| Formula | Space group | System | Functional | Formation enthalpy [eV/atom] | measured |
|---|---|---|---|---|---|
| BaU2O7 | I4_1/amd | - | r2SCAN+rVV10 | -3.40 | formation enthalpy -3.3551 eV/atom (298.15 K, solution calorimetry) |
| NaNbSe2 | P-6m2 | - | r2SCAN+rVV10 | -1.17 | - |
| HfPd | Pm-3m | - | r²SCAN | -0.60 | HfPd (Cmcm): formation enthalpy -134.8 kJ/mol (high-temperature mixing calorimetry at 1400 K) |
| Y2InS4 | Fd-3m | - | r²SCAN | -1.84 | - |
| ScCrTcRu | F-43m | non-spin-polarized | r²SCAN | -0.05 | - |
| Mn4Ta2O9 | P-3c1 | - | r2SCAN+U | -2.62 | - |
| NaMn3O4 | Pm-3m | - | PBE+U | -1.87 | - |
| stannite Cu2HgSiTe4 | I-42m | - | r2SCAN+rVV10 | -0.13 | - |
| YTaS4 | P2/c | - | PBEsol | -1.40 | - |
| ZrTi2Co4Sn | I4/mmm | - | r²SCAN | -0.39 | - |
| Cs2VF6 | P-3m1 | - | r2SCAN+rVV10 | -3.29 | - |
| Pb2Bi4Sb2Te11 | R-3m | - | r²SCAN | -0.28 | - |
| rocksalt YSb | Fm-3m | - | r²SCAN | -1.40 | formation enthalpy -50 kcal/mol (NaCl type) |
| Ba5In5Bi | P-6m2 | - | r²SCAN | -0.71 | - |
| Cs2Cu2SnSe4 | Cm | - | HSE06 | -0.71 | - |
| Mo3Ni3SiP2 | P-62m | - | r²SCAN | -0.55 | - |
| BeTh2O4Se | Pbcm | - | HSE06 | -3.33 | - |
| cubic double perovskite Ba2YTaO6 | - | - | r²SCAN | -3.48 | - |
| BaPb2MgF8 | P4mm | - | HSE06 | -3.11 | - |
| LuNi2Pb | Fm-3m | - | r²SCAN | -0.26 | - |
| UCI | C2/m | - | r2SCAN+rVV10 | -0.74 | - |
| Na3LuF6 | P-1 | - | r²SCAN | -3.53 | - |
| Hf3Ru3Ge2P | P-62m | - | r²SCAN | -0.91 | - |
| ordered Hf0.5Ti0.5Se2 | P2/m | - | r2SCAN+rVV10 | -1.41 | - |
| Cr2Fe3B4 | Immm | - | r²SCAN | -0.25 | - |
| CsHoS2 | I4/mcm | - | r2SCAN+rVV10 | -1.91 | - |
| VCl2 | Pnnm | - | r2SCAN+U+rVV10 | -1.59 | VCl2 (CdI2 type, P-3m1): formation enthalpy -110 kcal/mol (298 K) |
| CeNiGe | F-43m | - | r²SCAN | -0.68 | - |